According to HSE06, Li3AuO3 (C2/m, no. 12) has an E_form of -1.37 eV/atom.
According to r²SCAN linear response, Monte Carlo, RbKFe2F6 (I422, no. 97) (transition: Néel) has an antiferromagnetic ordering temperature T_N from linear-response exchange parameters of 135 K.
According to PBE+SOC, D022 TaAl3 has a DOS within ~0.2 eV of E_F of 0.151 states/eV per atom and a ⟨v_F⟩ of 3.291 10⁵ m/s.
At the PBEsol level, body-centered cubic Li (P = 2 GPa) shows a DOS within ~0.2 eV of E_F of 0.468 states/eV per atom, a ⟨v_F⟩ of 8.268 10⁵ m/s, an isotropically averaged Drude plasma energy of 6.985 eV and a direction-averaged ρλ of 8.691 10⁻¹⁶ Ω m². As measured, Li (Im-3m) at ambient pressure has a plasma energy of 6.4 eV (Drude fit to optical data).
At the r²SCAN+rVV10 level, KPbCl3 (R-3, no. 148) shows an ω_max(Γ) without LO-TO splitting of 206 cm-1, a position of the strongest Raman peak between 120 and 400 cm⁻¹ of 176 cm-1, a scattering efficiency S of the strongest band at Raman shifts from 120 to 400 cm⁻¹ of 94.1 10⁻⁹ per cm and steradian, a Raman efficiency summed over all non-longitudinal modes between 120 and 400 cm⁻¹ of 306.2 10⁻⁹ per cm and steradian and a Raman area ratio A_peak/A_total (strongest peak within 120–400 cm⁻¹ over full spectrum) of 20 %.
At the r²SCAN+D4 level, AsOBr (P2_1, no. 4) shows a ρ of 3.92 g cm⁻³ and a decomposition energy (negative if stable) of 1 meV/atom.
According to r2SCAN, HfN (P6_3/mmc, no. 194) has a ρ of 13.55 g cm⁻³, a decomposition energy (negative if stable) of 152 meV/atom, an E_coh per atom of 7.34 eV/atom and a Fermi-level density of states of 0.17 per eV per atom. In experiments on HfN (Fm-3m), the density is 14 g/cm³ (theoretical density). In experiments on HfN (NaCl type, Fm-3m), the cohesive energy is 7.99 eV per atom.
At the r2SCAN level, perovskite KTaO3 (-1.2% biaxial strain parallel to (001)) shows a ρ of 7.114 g cm⁻³, an avg. NN distance r_NN of 2.144 angstrom, a shortest Ta–neighbor distance in the first coordination shell of 1.974 angstrom, a distance from Ta to its farthest first-shell neighbor of 2.007 angstrom and an out-of-plane strain ε_⊥ for the (001) orientation of 0.448 %. Experiment gives unstrained KTaO3 (cubic perovskite, Pm-3m) a density of 7.022 g/cm³ (calculated from crystal structure).
At the HSE06 level, CsNbCl6 (P63mc) shows a theoretical E_g of 3.37 eV.
According to a Pourbaix diagram (r²SCAN, with tabulated energies of ions and oxides), Sr5Au4 (P2_1/c, no. 14) (pH: 7) has a thermodynamic driving force for aqueous decomposition at pH 7 and a potential of 1.23 V of 3.60 eV/atom, a fraction of non-O, non-H atoms dissolved or released as gas at pH 7 and 1.23 V of 56 % and a volume of oxygen-bearing solid decomposition products relative to the original volume at 1.23 V and pH 7 of 0.0.
According to PBEsol, ZnAl2O4 spinel (Fd-3m) (at 12 GPa) has a lowest zone-center optical phonon frequency (negative if imaginary) of 198.0 cm-1, an average κ_L at 300 K of 37.77 W/m-K and a lattice thermal conductivity (κ_xx + κ_yy + κ_zz)/3 at 300 K with one isotope per element of 39.09 W/m-K. In experiments on ZnAl2O4 (Fd-3m) at ambient pressure, the thermal conductivity is 27.3 W/(m K) (ceramic, 97.0% dense, xenon flash).
At the MACE-MPA-0 (machine-learned potential) level, Ga2AlN3 (I-4m2, no. 119) shows a lowest zone-center optical phonon frequency (negative if imaginary) of 163.9 cm-1.
According to r²SCAN+rVV10, Li3SbTe8 (I4/mmm, no. 139) has a ρ of 5.70 g cm⁻³, a decomposition energy (negative if stable) of 86 meV/atom, an E_coh per atom of 2.69 eV/atom and a Fermi-level density of states of 0.43 per eV per atom.
According to r²SCAN+U, tavorite-type Fe(SO4)(OH) (C2/c) has a theoretical E_g of 2.71 eV.
At the HSE06 level, Mg2Te3O8 (C2/c, no. 15) shows a low-frequency dielectric constant of 15.0.
According to G0W0 with the Bethe-Salpeter equation (from r²SCAN), Na2HfS3 (C2/m) has a lowest G₀W₀-BSE excitation energy at Q = 0 of 3.42 eV and a theoretical binding energy of the exciton associated with the optical gap of 0.32 eV.
According to PBEsol, antifluorite Mg2Ge (Fm-3m) has an aggregate compressional wave velocity V_P of 5.948 km s⁻¹, a v_t (polycrystal) of 3.722 km s⁻¹ and an elastic-constant Debye temperature T_D of 439.4 K. As measured, Mg2Ge (Fm-3m) has a Debye temperature of 363 K.
At the r²SCAN+rVV10 level, La2Rh2Cl (P-6m2, no. 187) shows a ρ of 6.76 g cm⁻³, a decomposition energy (negative if stable) of 104 meV/atom, an E_coh per atom of 5.50 eV/atom and a Fermi-level density of states of 0.55 per eV per atom.
At the r2SCAN level, MgPdH6 (Fm-3m) shows an E_form of 0.08 eV/atom.
At the r2SCAN level, NiPdP2S2 (P2_1, no. 4) shows a ρ of 4.82 g cm⁻³, a decomposition energy (negative if stable) of 49 meV/atom and an E_coh per atom of 4.01 eV/atom.
At the r2SCAN level, ZrMnCoNi (F-43m, no. 216) shows a magnetic moment of 1.50 μB/atom.
At the r2SCAN level, Pb2CrOsO6 (Fm-3m, no. 225) shows a magnetic moment of 0.00 μB/atom.
At the PBE level, AlBP2 (Pm, no. 6) (uniaxial strain ∥ [001]: +0.5%) shows a lattice parameter along the a axis of 6.202 angstrom, a unit-cell parameter b of 3.526 angstrom, a c of 8.891 angstrom, a ρ of 2.556 g cm⁻³, an avg. NN distance r_NN of 2.088 angstrom and a shortest B–neighbor distance in the first coordination shell of 1.969 angstrom.
At the r²SCAN+rVV10 level, LiSnP (R-3m) shows a magnetic moment of 0.00 μB/atom.
At the r2SCAN level, IrTe2 (Pa-3) shows a magnetic moment of 0.00 μB/atom.
At the PBE+D3(BJ) level, a free-standing 2D crystal of ordered HfTe1.5S1.5 (Pm, no. 6) (1L) (remark: doubtful) shows a cleaving energy of 0.37 J/m².
According to r2SCAN, IrAs (Pnma, no. 62) has a ρ of 13.86 g cm⁻³, a decomposition energy (negative if stable) of 231 meV/atom, an E_coh per atom of 5.18 eV/atom and a Fermi-level density of states of 0.43 per eV per atom.
According to r2SCAN, V3Co5Ni4 (C2/m, no. 12) has a volume of 10.9 A^3/atom.
According to PBEsol, NbWC (Pmn21) (remark: without LO-TO splitting) has a maximum zone-center phonon frequency (no LO-TO splitting) of 705 cm-1.
At the PBE level, Cs3Sc2Br9 (P-3m1, no. 164) shows an E_form of -1.81 eV/atom.
At the LDA level, Ga4TeSeS2 (P3m1, no. 156) shows a directional harmonic mean hole mass ⟨1/m_h*⟩⁻¹ of 0.246 mₑ.
At the r2SCAN level, YScAlN3 (P3m1, no. 156) shows an electron effective mass of 0.31 mₑ.